Calculations on WP2 (Cmc21) (+6.75% shear strain between [010] and [100]) with r2SCAN+SOC yield a computed band-gap energy of 0.0 eV. As measured, unstrained WP2 (Cmc21) has a band gap of 0 eV (a metal, no gap). With r2SCAN+rVV10 with HSE06 band edges, we obtain for Bi vacancy in BiGaTe (Cm) (site 2a at 0 0 0) a number of singly occupied orbitals in the +1 charge state of 0.00, a number of singly occupied orbitals in the 0 charge state of 1 and a number of singly occupied orbitals in the -1 charge state of 0.00.